Computed values

1. MgAg2In3 in P-4m2, spin-orbit: if heavy: anisotropic Eliashberg theory in r2SCAN superconducting temperature by anisotropic Eliashberg theory in r2SCAN, with any correction for spin-orbit coupling 0.3 K
2. Mg2AlSbO6 in R3: DFT (r2SCAN) bulk over shear modulus 1.69, longitudinal sound speed 8.45 km/s, transverse sound speed 4.86 km/s, mean sound speed 5.40 km/s, Debye temperature 746 K, minimum lattice thermal conductivity 2.2 W/(m K)
3. RbMo2PoO8 in C2/c: DFT (r2SCAN) states at Fermi level with spin-orbit coupling 0.30 per eV per atom
4. NbSi2 on BAs(001): DFT (r2SCAN) interface energy 1.40 J/m²
5. Mo3Pd2N in P4132: DFT (r2SCAN) field gradient Vzz (Mo) 6.02 ×10²¹ V/m², field gradient's asymmetry (Mo) 0.95, quadrupole coupling size (Mo) 3.20 MHz, highest NQR line (Mo) 0.854 MHz, field gradient Vzz (N) 0.34 ×10²¹ V/m², field gradient's asymmetry (N) 0.00
6. Na3PO4 in I-42m: HSE06+BSE binding energy of the lowest direct exciton 1.300 eV, refractive index at 589 nm with excitons 1.567; vs experimental value: Na3PO4 (P-421c): refractive index 1.508 (at 589 nm, greatest principal value)
7. CoSbS3 in Pnma, S-on-Sb antisite defect (S(Sb)): hybrid DFT (HSE06) (remark: further charges may be stable) transition level above valence band (+1/-1) 0.06 eV, transition level below conduction band (+1/-1) 0.99 eV
8. ZnP in Pbca: HSE06 + spin-orbit coupling undoped Seebeck coefficient with scattering by density of states (900 K) 255 μV/K
9. Hg2ZnS3 in Cmc21, Li on Hg's site: r2SCAN with HSE06 band edges transition level above valence band (0/-1) 0.04 eV, transition level below conduction band (0/-1) 1.22 eV
10. Cu8Mg4Ge4PTe15 in Cm, (110) surface: DFT (r2SCAN) surface energy 0.41 J/m2
11. Na2SrGeS4 in R3c, on the r2SCAN structure: CAM-B3LYP calculated least direct gap 6.64 eV; vs experimental value: band gap 3.8 eV (powder, optical absorption edge)
12. Ta2MnFeIr2Zn2 in P-4m2: r2SCAN + spin-orbit coupling magnetic anisotropy constant -4.37 MJ/m³, magnetic anisotropy energy -1.6 meV per magnetic atom, spin magnetisation 0.15 T